First-principles data

compound & space group & system & theory & result & observed \\
\hline
Pd3Ni5 & No. 123 & - & r2SCAN meta-GGA & Bader partial charge averaged over Ni sites 0.06 e; Bader partial charge averaged over Pd sites -0.10 e & - \\
Mo4TaC & No. 139 & - & r2SCAN meta-GGA & calculated density 11.25 g cm⁻³; decomposition energy ΔE_d (compound minus competing phases) -7 meV atom⁻¹; cohesive energy E_c 6.59 eV per atom; Fermi-level density of states 0.39 per eV per atom & - \\
Zn2AgFe & No. 166 & - & r2SCAN meta-GGA & ΔE_f 0.05 eV per atom & - \\
HoN & No. 225 & conduction electrons & HSE06 hybrid DFT & 900 K Seebeck coefficient when doped to 1e+18 carriers per cubic centimeter -504 μV/K; 900 K Seebeck coefficient when doped to 1e+19 carriers per cubic centimeter -374 μV/K; 900 K Seebeck coefficient when doped to 1e+20 carriers per cubic centimeter -188 μV/K & - \\
NiSnTaO6 & P42nm & - & r2SCAN+U shifted to the HSE06 gap & calculated absorption edge offset above E_g 0.01 eV; lowest photon energy with direct absorption coefficient α_dir ≥ 10 μm⁻¹ 1.75 eV; 589 nm absorption coefficient due to k-conserving transitions 29 per μm; ideal solar cell efficiency for a 0.5 μm thick absorber with direct absorption only 28.4 % & - \\
Ga2SeTe2 & No. 9 & - & sX-LDA & calculated direct band gap 1.715 eV & Ga2SeTe2 (defect zincblende with ordered vacancy planes, F-43m): band gap 1.22 eV (optical transmission and reflectance) \\
calciotantite (Ta4CaO11) & - & - & r2SCAN meta-GGA & mean atomic volume 12.9 Å3/atom & volume 12.84 Å³/atom (diffraction) \\
GaBiCl6 & No. 148 & in the BiAlCl6 lattice & MS2 & calculated direct band gap 3.020 eV & - \\
CuRu2P4O14 & No. 2 & - & r2SCAN meta-GGA & average Bader volume of Cu 16.6 Å^3; average Bader volume of Ru 11.4 Å^3; average Bader volume of P 2.8 Å^3; average Bader volume of O 14.5 Å^3 & - \\
TiHf3O8 & No. 12 & under biaxial strain of -0.8% in the (001) plane & RS-DDH & calculated E_gap 4.55 eV & - \\
A15 AuTa3 & No. 223 & +1% [001] uniaxial strain, lateral dimensions fixed & HSE06 hybrid DFT & lowest optical phonon frequency at Γ (imaginary shown as negative) 74.53 1/cm & - \\
Cs2Sb & No. 62 & - & B3LYP & mean atomic volume 54.0 Å3/atom & volume 46.27 Å³/atom (diffraction) \\